First-principles data

kotulskite (PdTe) (P63/mmc) (at 2 GPa) was studied in GGA-PBE (remark: without LO-TO splitting), where its highest Γ-point phonon frequency equals 176 cm^-1. Cu2ZnTcO6 (P-1) was studied in r²SCAN, where its ρ_calc equals 4.73 g/cm³, its ΔE vs. competing phases equals 87 meV per atom and its cohesive energy equals 4.42 eV atom⁻¹. Within r²SCAN, TiAcSi3 (No. 194) is found to have a ρ_calc of 5.86 g/cm³, a ΔE vs. competing phases of 43 meV per atom, a cohesive energy of 5.08 eV atom⁻¹ and a density of states at the Fermi energy of 0.30 per eV per atom. BiSb3 (No. 160) was studied in GGA-PBEsol (remark: doubtful), where its density of states within about 0.2 eV of the Fermi energy equals 0.066 states/eV per atom. Within LDA, vacancy-ordered double perovskite Cs2PbCl6 (Fm-3m) is found to have a calculated direct band gap of 1.230 eV. Within SevenNet-0 (machine-learned potential), Mg5HgO6 (C2/m) is found to have a heat of formation of -2.25 eV atom⁻¹. L12 trinickel silicide (-0.8% [111] uniaxial strain) was studied in GFN1-xTB (tight binding), where its lowest zone-center optical phonon frequency (negative if imaginary) equals -46.94 cm^-1. Within r²SCAN, GaInBaH2 (No. 156) is found to have a ρ_calc of 5.53 g/cm³, a ΔE vs. competing phases of 3 meV per atom and a density of states at the Fermi energy of 0.04 per eV per atom. Within phonons at Γ and the response to a field (r2SCAN+rVV10), MgYCBr (No. 164) (temperature: 300, bands: hse06, carriers: electrons, doping: 19) is found to have a static permittivity entered in the AMSET transport calculation of 13.3 and an effective energy of the polar optical phonons of 43 meV. Within RPBE, boron nitride (No. 216) (-2% (001) biaxial strain) is found to have an atomic volume of 5.8 Å^3/atom. In the lab, unstrained BN (F-43m) shows a volume of 5.91 Å³/atom (diffraction). Within AMSET (r2SCAN's bands fitted to HSE06's, with spin-orbit coupling), Ga2ZnP4 (No. 4) (temperature: 300, bands: hse06, carriers: holes, doping: 19) is found to have an AMSET thermopower at 300 K for 10¹⁹ cm⁻³ hole doping of 353 μV/K. Within r²SCAN, Pd2Ca7Sr (No. 225) is found to have a lowest plasma energy Ep over electric-field directions of 3.30 eV, a solar absorptance αs (flat surface) of 29 %, a quasi-static Q_LSPR (−ε1/ε2) at 633 nm of 1.37, a reflectance at 633 nm of 70 %, a light transmittance τv of a layer of thickness 10 nm under daylight illumination of 57 % and a reflectance difference between polarizations at 633 nm of 0 points. Within r²SCAN, ZnPbF6 (No. 148) is found to have a net spin moment of 0.00 μ_B/atom. Li2CoH7 (Imm2) was studied in r²SCAN, where its ρ_calc equals 1.90 g/cm³, its ΔE vs. competing phases equals -15 meV per atom and its cohesive energy equals 2.63 eV atom⁻¹. MoTiTa (No. 107) was studied in GGA-PBEsol (remark: without LO-TO splitting), where its highest Γ-point phonon frequency equals 241 cm^-1. vacancy-ordered double perovskite cesium chlorostannate (No. 225) (-1% (001) biaxial strain) was studied in LDA (remark: doubtful), where its directional harmonic mean hole mass ⟨1/mh*⟩⁻¹ equals 1.666 m₀. Within r²SCAN, full-Heusler Pd2LiGe is found to have a hyperbolic window width ΔE of 0.00 eV, a C* of 22, a CIELAB L* of 76, a CIELAB a* of 8, a yellowness (b*) of 20 and a lowest plasma energy Ep over electric-field directions of 7.23 eV. Within PBEsol with the coupling to phonons, PdBiTe (No. 156) is found to have a Sommerfeld constant γ of 6.24 mJ/(mol K²). lithium fluoride (No. 223) (ISPIN = 1) was studied in GGA-PBE, where its ρ_calc equals 1.69 g/cm³ and its cohesive energy equals 4.31 eV atom⁻¹. Experiment gives LiF (Fm-3m) a density of 2.63 g/cm³ (theoretical density) and a cohesive energy of 4.46 eV per atom (with the zero-point energy taken out). Within HSE06@PBE, zinc-blende AlP (F-43m) is found to have a calculated electronic band gap of 2.30 eV. Measurements on it find a band gap of 2.5 eV (300 K). Within r²SCAN, MoVCSi (No. 156) is found to have a room-temperature resistivity of 71.0 uOhm cm. BaRh2P2 (I4/mmm) was studied in r²SCAN, where its ΔE vs. competing phases equals -95 meV per atom and its density of states at the Fermi energy equals 0.65 per eV per atom. GaAg2Ba (No. 166) was studied in optB88-vdW, where its density of states within about 0.2 eV of the Fermi energy equals 0.549 states/eV per atom and its average band velocity magnitude at EF equals 5.675 10⁵ m/s. ReBaO3 (No. 201) was studied in r²SCAN, where its max. atomic moment equals 0.68 Bohr magnetons, its Js equals 0.00 T, its magnitude of the spin polarization at the Fermi level equals 0.0 % and its magnetic energy difference ΔE = E_other − EFM (lowest-energy other order) equals -74 meV per magnetic atom.